Calculated properties

| compound | symmetry | system | method | remark | result | expt. |
|---|---|---|---|---|---|---|
| Ag3Ga2 | Pnma | - | r2SCAN | - | unscreened Drude plasma frequency ħω_p 5.65 eV; smallest principal Drude plasma energy ħω_p 4.81 eV; energy of the lowest-lying plasmon 9.84 eV; Q_LSP (−ε′/ε″) at 633 nm 1.5; solar absorptance at zero transmittance 20 %; fraction of daylight transmitted by a 10-nm-thick film 20 % | - |
| NbMoTe₄ | C2/m, No. 12 | - | r²SCAN+rVV10 | - | density of states at the Fermi level with spin-orbit coupling 0.42 per eV per atom | - |
| ZrNbCo₄ | F4̄3m, No. 216 | neutral missing Nb atom, 24-atom supercell | PBEsol+DMFT | - | largest persistent d-electron local moment in the paramagnet 0.420 μ_B; maximum instantaneous local moment of a d shell 1.770 μ_B | - |
| monoclinic lanthanum dititanate | - | r2SCAN-optimized structure | HISS | - | theoretical min. direct gap 5.25 eV | band gap 3.8 eV (monoclinic perovskite) |
| SrRh₂Al₁₀ | Cmcm, No. 63 | - | r2SCAN | - | D(EF) 0.15 per eV per atom | - |
| In₈V₇O₂₈(PO₄) | Cmm2, No. 35 | - | r²SCANh | - | magnetic moment per atom 0.00 Bohr magnetons per atom | - |
| Si₅Se₅S | Cm, No. 8 | - | HSE06 | doubtful: it includes the strain energy of another functional's geometry | formation energy per atom 0.01 eV per atom | - |
| Ca₂Ag₅Zn₂Al | P4/mbm, No. 127 | - | r2SCAN | - | atomic volume 19.5 A^3/atom | - |
| NaHf₃Pt₃CuSn₂Sb₂ | R3m, No. 160 | temperature: 300 | Boltzmann equation in PET-MAD, on a structure that the potential relaxed and DFT didn't | - | mean LTC at 300 K (phonon Boltzmann equation, machine-learned force field) 4.36 W/m·K; maximum directional lattice thermal conductivity κ_lat at T = 300 K (BTE with MLIP force constants) 5.54 W/m·K; Boltzmann-transport lattice thermal conductivity κl along the poorest-conducting direction at 300 K from a machine-learned force field 2.00 W/m·K; κL,max/κL,min at 300 K (MLIP, BTE) 2.77; mean phonon thermal conductivity κph at 300 K for isotopically pure material (Boltzmann transport, machine-learned force field) 4.39 W/m·K; MLIP-BTE average phonon linewidth normalized by frequency at 300 K 0.91 % | - |
| CaGe(PO₄)₂ | C2/c, No. 15 | mobile holes (h⁺) | r²SCAN+SOC | - | 300 K Seebeck coefficient when doped to 1e+18 carriers per cubic centimeter 613 uV/K; 300 K Seebeck coefficient when doped to 1e+19 carriers per cubic centimeter 416 uV/K; 300 K Seebeck coefficient when doped to 1e+20 carriers per cubic centimeter 226 uV/K; 300 K Seebeck coefficient when doped to 1e+21 carriers per cubic centimeter 92 uV/K | - |
| ordered Mg₀.₇₅Cd₀.₂₅O | Pmn2₁, No. 31 | - | r2SCAN | signs depend on the cell's orientation | second-order nonlinear coefficient d33 4.20 pm/V; second-order nonlinear coefficient d32 -1.25 pm/V; second-order nonlinear coefficient d31 -1.22 pm/V | - |
| Bi₄CoAl₇O₁₈ | P2, No. 3 | - | HSE06 | - | theoretical min. direct gap 3.93 eV; theoretical band gap in the presence of spin-orbit coupling 3.74 eV | - |
| C₉H₇NO₄ | P2₁, No. 4 | - | r²SCAN+rVV10 | - | average C Bader charge 0.20 e; average H Bader charge 0.19 e; average O Bader charge -0.87 e; average N Bader charge 0.36 e | - |
| SrLaAg2As2 | P-3m1 | - | PET-MAD-S 1.6 (machine-learned potential) | - | lowest q = 0 optical phonon frequency ν_opt (minus sign if imaginary) 67.25 cm^-1 | - |
| OsCl₃F | Pmma, No. 51 | - | r²SCAN+rVV10 | - | E_coh (SOC) 3.58 eV per atom | - |
| SbSe₂ | C2/m, No. 12 | neutral missing Sb atom, antimony-rich environment | r²SCAN+rVV10 | - | E_f 1.80 eV | - |
| Ti₂RhIrAs₂ | Pm, No. 6 | - | HSE06 | - | theoretical band-gap energy 1.73 eV | - |
| Ag₂Nb₄O₁₁ | Cc, No. 9 | - | r²SCAN shifted to the HSE06 gap | - | refractive index in the long-wavelength limit 2.34; electronic part of the relative permittivity (εel) 5.47; real refractive index (589 nm) 2.43; long-wavelength birefringence 0.114; refractive-index anisotropy at 589 nm 0.145; Abbe number (νd) 19 | - |
| Cu₂ZnSiTeS₃ | Cm, No. 8 | mobile holes (h⁺) | r²SCAN+SOC | The undoped crystal's own electrons and holes change the coefficient by 10 μV/K or more up to 10¹⁸ per cm³ at 900 K, and the second set's often at heavier doping and lower temperature too. Those values hang on the gap, and on giving electrons and holes the same relaxation time. r2SCAN usually makes a gap too narrow. HSE06 gives these bands a gap of 1.84 eV | 600 K Seebeck coefficient when doped to 1e+18 carriers per cubic centimeter 700 uV/K; 600 K Seebeck coefficient when doped to 1e+19 carriers per cubic centimeter 502 uV/K; 600 K Seebeck coefficient when doped to 1e+20 carriers per cubic centimeter 304 uV/K; 600 K Seebeck coefficient when doped to 1e+21 carriers per cubic centimeter 117 uV/K | - |
| TaW₇ | Im3̄m, No. 229 | spin-orbit: if heavy | the Boltzmann equation for a metal (on r²SCAN's electron-phonon coupling, with PBEsol's spin-orbit correction) | - | phonon contribution to the electrical resistivity at 300 K at the r2SCAN level, with any spin-orbit coupling (SOC) correction included 5.12 uOhm cm; lowest principal value of ρe-ph at 300 K from r2SCAN with any correction for spin-orbit interaction 5.12 uOhm cm; maximum-to-minimum directional resistivity ratio from r2SCAN with any spin-orbit coupling correction 1.00; electronic mean free path ℓ at T = 300 K 24.4 nm; electron Drude lifetime τD at T = 300 K from r2SCAN, with spin–orbit correction if any 23.3 fs; line resistivity at 8 nm linewidth and 300 K (square cross-section, r2SCAN with any spin-orbit coupling correction) 23.3 uOhm cm | - |
| NiPt₂Ag | R3m, No. 160 | - | r2SCAN | - | magnetic polarization J 0.28 T; spin polarization at the Fermi level -45 % | - |
| HfTe₂ (hafnium ditelluride) | P6₃mc, No. 186 | at p = 3 GPa | r²SCAN+D3(BJ) | - | lowest q = 0 optical phonon frequency ν_opt (minus sign if imaginary) 24.24 cm^-1 | - |
| LaYbO3 | Pnma | - | r2SCAN | - | local magnetic moment on Yb 0.93 μ_B | ordered moment 0.87 μB (for Yb, 1.5 K, neutron powder diffraction) |
| F-43m InSb(110) on Pna21 BeSiN2(010) | - | - | r²SCAN+rVV10 | - | interface separation energy 0.67 J m⁻²; minimum distance across the interface d_min 2.14 angstrom; interfacial dipole shift -0.72 eV | - |